## NaNCO (space group R3m, rhombohedral), P = 7.5 GPa
DFT (LDA) results
volume: 11.0 Å³ per atom
experiment: NaNCO (R3m) at ambient pressure: volume = 13.93 Å³/atom (diffraction)

## SnRhTa (space group F-43m, cubic)
DFT (r2SCAN) results
volume: 19.4 Å³ per atom

## (NH4)2CuBr4·2H2O (space group P42/mnm)
r2SCAN+rVV10 results
volume: 12.0 Å³ per atom
experiment: volume = 12.20 Å³/atom (diffraction)

## Sn$_{3}$Pt$_{2}$MgBa$_{2}$ (space group Cm, monoclinic)
DFT (r2SCAN) results
volume: 27.1 Å³ per atom

## InZn$_{2}$CuS$_{4}$ (space group I-4, tetragonal)
hybrid DFT (HSE06) results
volume: 20.7 Å³ per atom

## NiZr$_{5}$As$_{3}$ (space group P6$_{3}$/mcm, hexagonal)
DFT (r2SCAN) results
volume: 18.1 Å³ per atom

## ordered GaTe$_{0.375}$Se$_{0.625}$ (space group Cm, monoclinic)
rVV10 results
volume: 27.9 Å³ per atom

## WTi$_{2}$C$_{2}$ (space group Cm, monoclinic)
TM results
volume: 11.5 Å³ per atom

## Mo$_{4}$TaN$_{3}$ (space group P-6m2, hexagonal)
DFT (r2SCAN) results
volume: 11.7 Å³ per atom

## HgTlLiF$_{4}$ (space group P2$_{1}$/m, monoclinic)
r2SCAN+rVV10 results
volume: 15.2 Å³ per atom

## BaSrMgSe3 (space group Pnma)
r2SCAN+rVV10 results
volume: 28.9 Å³ per atom

## Ti$_{6}$FeS$_{12}$ (space group C2/m, monoclinic)
DFT (r2SCAN) results
volume: 18.6 Å³ per atom